Computed values

Task: estimate the PET-OMat-S (machine-learned potential) result for ZrTa$_2$W [P4/mmm, no. 123] (remark: without LO-TO splitting).
Answer: top zone-centre optical mode 178 cm^-1

Task: estimate the r²SCAN result for PtAu2 [C2/m] (+2.4% uniaxial strain along [100]) (remark: without LO-TO splitting).
Answer: top zone-centre optical mode 154 cm^-1

Task: estimate the GGA-PBEsol result for LaTiPt$_2$Ga [I$\bar{4}$m2, no. 119] (remark: without LO-TO splitting).
Answer: top zone-centre optical mode 244 cm^-1

Task: estimate the SevenNet-0 (machine-learned potential) result for SrHOBr [P6$_3$mc, no. 186] (remark: without LO-TO splitting).
Answer: top zone-centre optical mode 3642 cm^-1

Q: What does r²SCAN+rVV10 give for Ba$_3$LaS$_4$ [P2/c, no. 13] (remark: without LO-TO splitting)?
A: The top zone-centre optical mode is 241 cm^-1.

Q: What does SevenNet-0 (machine-learned potential) give for MgGa$_2$Se$_4$ [Cmcm, no. 63] (remark: without LO-TO splitting)?
A: The top zone-centre optical mode is 238 cm^-1.

Task: estimate the PET-MAD-S 1.6 (machine-learned potential) result for ordered Hg$_{0.4}$Mg$_{0.6}$Te [R3m, no. 160] (remark: without LO-TO splitting).
Answer: top zone-centre optical mode 277 cm^-1

Task: estimate the LDA result for 1T-VTe2 [P-3m1] (-1.5% biaxial strain in the (0001) plane) (remark: doubtful; without LO-TO splitting).
Answer: top zone-centre optical mode 307 cm^-1

Task: estimate the GGA-PBEsol result for Ca$_3$AlGa$_2$Si$_2$NbO$_{14}$ [C2, no. 5] (+0.5% strain applied along the [100] axis) (remark: without LO-TO splitting).
Answer: top zone-centre optical mode 974 cm^-1

Q: What does GGA-PBEsol give for zircon-type LuPO4 [I41/amd] (+1.5% uniaxial strain along [001]) (remark: without LO-TO splitting)?
A: The top zone-centre optical mode is 1040 cm^-1.
As measured, unstrained LuPO4 (I41/amd) has a highest zone-centre phonon of 1069 cm⁻¹ (single crystal, polarized micro-Raman at room temperature).

Task: estimate the r²SCAN+rVV10 result for Hg4TeS3 [Pmn21] (remark: without LO-TO splitting).
Answer: top zone-centre optical mode 274 cm^-1

Q: What does r²SCAN+D3(BJ) give for YHgO$_6$I [P312, no. 149] (constrained to the AcHgO$_6$I lattice) (remark: without LO-TO splitting)?
A: The top zone-centre optical mode is 632 cm^-1.

Q: What does GGA-PBEsol give for RbZn4P3 [R-3m] (remark: without LO-TO splitting)?
A: The top zone-centre optical mode is 332 cm^-1.

Task: estimate the r²SCAN result for ZnSnO$_3$ [Amm2, no. 38] (constrained to the ZnGeO$_3$ lattice) (remark: without LO-TO splitting).
Answer: top zone-centre optical mode 862 cm^-1

Task: estimate the HSE result for Ga$_2$AlAs$_3$ [P3m1, no. 156] (under biaxial strain of +3.6% in the (0001) plane, other dimensions fixed) (remark: without LO-TO splitting).
Answer: top zone-centre optical mode 365 cm^-1

Q: What does SevenNet-l3i5 (machine-learned potential) give for BeMn$_4$Se$_3$Te$_2$ [Imm2, no. 44] (remark: not the ground state; without LO-TO splitting)?
A: The top zone-centre optical mode is 422 cm^-1.

Task: estimate the r²SCAN result for Ge$_3$Si$_6$C [Cm, no. 8] (-1.5% strain applied along the [001] axis) (remark: without LO-TO splitting).
Answer: top zone-centre optical mode 650 cm^-1

Task: estimate the PET-OMat-S (machine-learned potential) result for Co$_5$Al$_4$ [I4/mmm, no. 139] (remark: without LO-TO splitting).
Answer: top zone-centre optical mode 379 cm^-1

Q: What does r²SCAN give for Ga$_2$Ge$_2$O$_7$ [P2$_1$/c, no. 14] (remark: without LO-TO splitting)?
A: The top zone-centre optical mode is 1051 cm^-1.

Task: estimate the GGA-PBEsol result for BaSnO$_3$ [C2/m, no. 12] (remark: without LO-TO splitting).
Answer: top zone-centre optical mode 668 cm^-1
Measurements on BaSnO3 (cubic perovskite, Pm-3m) find a highest zone-centre phonon of 723 cm⁻¹ (single crystal, LO3 mode, flux-grown, far-IR spectroscopy).

Q: What does r²SCAN+U give for Zn$_2$CrV$_3$O$_8$ [R$\bar{3}$, no. 148] (remark: without LO-TO splitting)?
A: The top zone-centre optical mode is 682 cm^-1.

Q: What does PET-MAD-S 1.6+D3(BJ) (machine-learned potential) give for C$_9$H$_6$FeO$_8$ [P$\bar{1}$, no. 2] (remark: without LO-TO splitting)?
A: The top zone-centre optical mode is 3173 cm^-1.

Task: estimate the GGA-PBEsol result for Sr$_2$PtAl [R3m, no. 160] (-2% strain applied along the [11$\bar{2}$0] axis) (remark: without LO-TO splitting).
Answer: top zone-centre optical mode 309 cm^-1

Task: estimate the r²SCAN result for alpha-MoSi$_2$ (remark: without LO-TO splitting).
Answer: top zone-centre optical mode 441 cm^-1
Measurements on it find a highest zone-centre phonon of 440 cm⁻¹ (Raman scattering).